Computed values

compound, symmetry, case, theory, remark, result, measured
La4BiSb2Te, P-1, -, PET-OMat-S (machine-learned potential), -, θD^el 200.1 K, -
ScHfInGa, #99, -, DFT-r2SCAN, -, E_f -0.47 eV/atom, -
non-crystalline tin-oxygen (33.3 at.% Sn and 66.7 at.% O), -, "H substitutional on O, average over sites", DFT-HSE06, this method failed its lab check; a learned potential made the glass; only 2 of 6 sites gave a value, ε(+/-) − Ev 2.87 eV; Ec − ε(+/-) -0.63 eV, -
Ca5Bi3F, #140, "Bi monovacancy, site multiplicity 8, Wyckoff letter h, frac. coords 0.34 0.84 0", r2SCAN+rVV10 with HSE06 band edges, further charges may be stable, unpaired electron count at charge +2 1; unpaired electron count at charge +1 0.00, -
RaGa2Po4, #97, -, DFT-HSE06, -, theoretical minimum vertical gap between the valence and conduction bands 1.14 eV; theoretical band-gap energy (incl. SOC) 0.00 eV, -
FrRbNaSb, #164, -, DFT-r2SCAN, -, bulk modulus 11 GPa, -
orthorhombic lanthanum ytterbium oxide, #62, -, DFT-r2SCAN, -, ytterbium 4f occupation number per atom 13; occupied Yb 4f band center relative to the valence band maximum -1.49 eV; oxygen 2p occupation number per atom 4.8; occupied O 2p band center relative to the valence band maximum -2.47 eV, -
Cs2SrMgI2Br4, #139, -, DFT-r2SCAN, -, min. optical phonon freq. at Γ (imag. as negative) -26.32 cm^-1; mean electronic dielectric constant ε∞ 3.034; static refractive index n(0) averaged over directions 1.742; ne − no 0.029, -
Pb2OClF, Cmme, -, DFT-r2SCAN, -, theoretical volume deformation potential of the minimum direct band gap 3.13 eV; inverse volume compressibility 38.2 GPa, -
K4CuBr5, #160, -, PET-MAD-S 1.6 (machine-learned potential), -, min. optical phonon freq. at Γ (imag. as negative) -100.5 cm^-1, -
Nb3Si2, #127, -, DFT (LDA), -, V/N 15.5 Å^3/atom, -
non-crystalline Si0.34Ge0.33Se0.33, -, -, r2SCAN+rVV10, a learned potential made the glass, density ρ 3.982 g cm⁻³; modulus of elasticity in tension 51.813 GPa; average coordination number Z 3.327; bond length averaged over all bonds 2.396 Å; ΔEf -0.048 eV/atom, -
cubic Nb3Ge (110)/body-centered cubic K (110) junction, -, -, r2SCAN+rVV10, -, work of separation W_sep 1.07 J/m^2; closest atomic contact across the interface 3.32 Å; contact potential Vc 2.43 eV, -
Cs2Li2PbBr6, #12, -, r2SCAN+rVV10, -, cesium 5p occupation number per atom 6.0; occupied Cs 5p band center relative to the valence band maximum -6.99 eV; lead 6s occupation number per atom 2.0; occupied Pb 6s band center relative to the valence band maximum -6.21 eV; lead 6p occupation number per atom 1.4; bromine 4p occupation number per atom 5.7, -
ZrTc, #221, -, DFT-r2SCAN, -, shear modulus 71 GPa; modulus of elasticity in tension 187 GPa, -
Y2MgRuC, #123, -, DFT-r2SCAN, -, yttrium 4d occupation number per atom 2.2; mean energy of the filled yttrium 4d states measured from the Fermi level -1.93 eV; ruthenium 4d occupation number per atom 7.2; mean energy of the filled ruthenium 4d states measured from the Fermi level -2.43 eV; carbon 2p occupation number per atom 3.3; mean energy of the filled carbon 2p states measured from the Fermi level -3.48 eV, -
Ta3Cr, P4/mmm, "(110) surface, 8.9 Å film", DFT-r2SCAN, -, average nearest-neighbor distance ⟨dNN⟩ 2.621 Å; extent of the slab's atomic coordinates along the surface normal 6.516 Å; shortest interatomic contact 2.553 Å, -
TiMoC, #109, "(110) facet, t_film = 7.5 Å", BEEF-vdW, -, workfunction 3.81 eV, -
Zr2AlC, #166, "neutral Zr monovacancy, 28-atom supercell", DFT-r2SCAN, -, density of states within about 0.4 eV of the Fermi energy 0.465 states/eV per atom, -
V2Ir3Pt3, #6, -, DFT-r2SCAN, -, net spin magnetisation including spin-orbit coupling 0.59 μB per formula unit, -
Cs2LaPrSe4, #10, -, r2SCAN+rVV10 shifted to the HSE06 gap, 4f levels left out, theoretical energy difference ΔE (absorption onset minus band gap) 0.34 eV; direct absorption onset at α = 10 μm⁻¹ 3.24 eV; optical absorption coefficient for vertical transitions at a wavelength of 589 nm 0.00 per μm; ideal solar cell efficiency for a 0.5 μm thick absorber with direct absorption only 3.7 %, -
Ca3CoGa3Ge2, #189, -, DFT-r2SCAN, -, magnetic moment 0.00 μB/atom, -
orthorhombic silicon(IV) selenide, -, -, DFT-PBEsol, -, E_f -0.40 eV/atom, "formation enthalpy = -180 kJ/mol, or -0.61 eV/atom (298 K, thermochemical tables)"
KPuCl6, C2/m, -, r2SCAN+rVV10, -, V/N 29.2 Å^3/atom, -